Compound; Space group; Theory; Atomic volume [A^3/atom]; measured
Mg6SiSb2Te; P-4m2, #115; DFT-PBE; 28.2; -
KNa4H4F; I4/m, #87; r2SCAN+rVV10; 14.9; -
CdCl2-type CdBr2; R-3m, #166; PET-OMat-S+D3(BJ) (machine-learned potential); 29.2; -
KCuO; I4/mmm, #139; DFT-PBE; 20.5; volume 19.82 Å³/atom (diffraction)